DFT results

Np2YTl3Se6 [C2/m, No. 12] by r2SCAN+rVV10 shifted to the HSE06 gap => theoretical onset energy in excess of the band gap Eg 0.55 eV, direct absorption edge (α = 10 μm⁻¹) 2.33 eV, direct absorption coefficient at 589 nm 0.00 per μm, ideal solar cell efficiency for a 0.5 μm thick absorber with direct absorption only 12.1 %
Ir3NiMg2Ge4 [P-4m2, No. 115] by r2SCAN => ħω_p (intraband, unscreened) 3.84 eV, unscreened plasma energy (minimum over polarisation directions) 2.88 eV, lowest plasmon frequency 18.40 eV, plasmonic quality factor −ε1/ε2 at 633 nm 0.14, percentage of solar radiation absorbed by an opaque slab 39 %, luminous transmittance of a 10 nm thick film 24 %
AlMnFe2 [I4/mmm, No. 139] by PBEsol (remark: relaxed again into space group I4/mmm) => largest phonon-limited transport spin polarisation along any direction 0.00 %, magnitude of the mean phonon-limited current spin polarization 0.00 %, phonon-limited electrical resistivity at 300 K in the lowest-resistivity direction 165.60 μΩ cm
InSeO4F [C2/m, No. 12] by HSE06 => theoretical bandgap energy 4.59 eV
CrMnB2 [Amm2, No. 38], on the lattice of WCrB2 by r2SCAN => softest optical mode frequency at q = 0 (negative if unstable) 200.1 cm-1
P-6m2 MoC(10-10) on Fd-3m LaRh2(111) by r2SCAN+rVV10 => work of interfacial separation 3.70 J/m2, d_min (film–substrate) 2.03 angstrom, Φ(MoC) − Φ(LaRh2) 2.58 eV
CrAgCuO4 [I-4, No. 82] by PET-MAD-S 1.6 (machine-learned potential) => B0 65 GPa
fergusonite NbYO4 by DD-RSH-CAM => theoretical largest gap near EF 6.376 eV, theoretical electronic gap between occupied and empty levels 6.376 eV; vs experiment: band gap 4.1 eV (powder, absorption edge and luminescence excitation)